Compound & Space group & Case & Functional & Remark & Result & lab value \\
\hline
cubic Na$_{2}$SiH$_{6}$ & Fm-3m, No. 225 & - & HSE06 hybrid DFT & - & calculated electronic band gap 2.53 eV & - \\
tetragonal BiSb & I4mm, No. 107 & - & vdW-DF-cx & - & calculated density 8.89 g/cm3; DOS at E$_{F}$ 0.50 per eV per atom & BiSb (R-3m): density = 8.392 g/cm³ (284.15 K, specific gravity of Bi-Sb alloy) \\
tetragonal AlPS$_{4}$ & P-42c, No. 112 & - & HSE06 hybrid DFT & - & calculated electronic band gap 3.97 eV & - \\
orthorhombic KCl$_{3}$ & Pnma, No. 62 & - & HSE06 hybrid DFT & - & calculated electronic band gap 4.23 eV & - \\
zinc-blende ZnSe & F-43m & -2.4% biaxial strain in the (001) plane & Stillinger-Weber (force field) & - & volume 22.2 Å3/atom & unstrained ZnSe (F-43m): volume = 22.55 Å³/atom (diffraction) \\
ilmenite-type MgSnO$_{3}$ & R-3, No. 148 & - & GGA-PBEsol & - & calculated minimum direct band gap 2.943 eV & - \\
rhombohedral AlBNAs & R3m, No. 160 & - & PBE+rVV10L & - & volume 12.6 Å3/atom & - \\
Y2O2(O2) & C2/m & - & HSE06 hybrid DFT & - & formation energy per atom -3.08 eV atom⁻¹ & - \\
rhombohedral Bi$_{3}$TeBr$_{7}$ & R3m, No. 160 & - & HSE06+D3 & - & calculated electronic band gap 2.70 eV & - \\
monoclinic HfZrSe$_{4}$ & C2/m, No. 12 & two-dimensional crystal, 1-layer & PET-MAD-S 1.6+D3(BJ) (machine-learned potential) & - & cleavage energy E$_{cl}$ 0.34 J/m² & - \\
hexagonal LiNiAsH & P-6m2, No. 187 & - & r2SCAN meta-GGA & - & formation energy per atom -0.31 eV atom⁻¹ & - \\
rhombohedral ScInGa$_{2}$O$_{6}$ & R3, No. 146 & (0001) plane strained biaxially by -0.75% & GGA-PBEsol & doubtful & reciprocal of the direction-averaged inverse hole effective mass 2.750 m0 & - \\
monoclinic Fe$_{3}$Se$_{2}$S$_{4}$ & P2$_{1}$/c, No. 14 & - & HSE06 hybrid DFT & - & calculated electronic band gap 1.99 eV & - \\
tetragonal LaRu$_{2}$P$_{2}$ & I4/mmm, No. 139 & - & r2SCAN, quasi-harmonic to first order & - & α$_{V}$/3 at 300 K (r2SCAN) 8.1 ppm/°C; r²SCAN mean coefficient of linear thermal expansion (CLTE) between 300 and 1000 K 8.7 ppm/°C; r2SCAN-calculated mean Grüneisen constant at 300 K 1.29 & - \\
cubic Ca$_{4}$TeS$_{3}$ & Pm-3m, No. 221 & - & SCAN & - & bulk modulus B$_{0}$ 53 GPa & - \\
tetragonal IrCuGa$_{2}$ & P4/mmm, No. 123 & - & optB88-vdW & doubtful: it relaxed to a cell whose proportions differ from the given one's by over 8% & volume 14.2 Å3/atom & - \\
Sr2FeO4 & I4/mmm & - & r2SCAN+U & the magnetic order is undecided & largest site-resolved magnetic moment 3.48 Bohr magnetons; volume magnetization μ$_{0M}$ 0.50 T; unsigned degree of spin polarisation at E$_{F}$ 100 %; FM stabilisation energy against the most favourable competing order 3 meV per magnetic atom & ordered moment = 3.5 μB (for Fe, the largest in a cycloid that falls to 1.9 μB, at 1.8 K, by neutron diffraction, on a powder) \\
cubic Pd$_{26}$Al$_{27}$ & Pm-3m, No. 221 & - & r2SCAN meta-GGA & - & volume 14.4 Å3/atom & - \\
orthorhombic Y$_{2}$SnSe$_{5}$ & Pbam, No. 55 & - & r2SCAN+rVV10 & - & formation energy per atom -1.51 eV atom⁻¹ & - \\
rock-salt MgSe & Fm-3m & - & DFT-LDA & - & calculated electronic band gap 1.67 eV & MgSe (zinc blende, F-43m): band gap = 4.05 eV (300 K) \\
Mn2VS3 & P63/mcm & - & r2SCAN meta-GGA & - & largest site-resolved magnetic moment 4.24 Bohr magnetons; volume magnetization μ$_{0M}$ 0.00 T; FM stabilisation energy against the most favourable competing order -215 meV per magnetic atom & - \\
trigonal LiHfSe$_{2}$ & P-3m1, No. 164 & - & r2SCAN+rVV10 & - & calculated density 7.32 g/cm3; E$_{compound}$ − E$_{competing}$ phases 14 meV/atom; cohesive energy 4.90 eV atom⁻¹; DOS at E$_{F}$ 0.34 per eV per atom & - \\
thortveitite-type Cd$_{2}$V$_{2}$O$_{7}$ & - & - & r2SCAN+U & - & shear modulus 30 GPa; E-modulus 81 GPa & - \\
rhombohedral K$_{2}$Cr(BO$_{3}$)$_{2}$ & R-3m, No. 166 & - & r2SCAN+rVV10 & - & bulk modulus B$_{0}$ 97 GPa & - \\
MgO & - & (110) plane strained biaxially by +1% & PET-OMat-S (machine-learned potential) & - & strain-induced change in total energy 2.110 meV/atom; avg. in-plane stress (+ = tension) 3.475 GPa & - \\
hexagonal VI$_{3}$ & P6$_{3}$/mcm, No. 193 & - & r2SCAN+rVV10 & the magnetic order is undecided & volume magnetization μ$_{0M}$ 0.17 T; unsigned degree of spin polarisation at E$_{F}$ 100 %; FM stabilisation energy against the most favourable competing order 3 meV per magnetic atom & VI3 (R-3): saturation moment per atom = 0.3 μB (magnetization) \\
tetragonal Cs$_{2}$CuAuCl$_{6}$ & I4/mmm, No. 139 & - & HSE06 hybrid DFT & - & calculated electronic band gap 1.57 eV & - \\
L12 ScAl$_{3}$ & - & - & GGA-PBEsol & - & dimensionless electron–phonon coupling λ$_{el}$-ph 0.193; mean free path of electrons at 300 K 22.21 nm & - \\
orthorhombic LuPtGe & Pnma, No. 62 & - & r2SCAN meta-GGA & - & volume 18.5 Å3/atom & - \\
orthorhombic HgScSI & Pmmn, No. 59 & - & r2SCAN+D4 & - & formation energy per atom -1.38 eV atom⁻¹ & - \\
hexagonal TaNbN$_{2}$ & P-6m2, No. 187 & bismuth-for-tantalum substitution, site fraction 1/9 & GGA-PBE & doubtful: it includes the strain energy of another functional's geometry & substitutional energy 6.11 eV & - \\
orthorhombic Sn$_{4}$SCl$_{6}$ & Imm2, No. 44 & - & HSEsol & - & magnetic moment per atom 0.00 μ_B/atom & - \\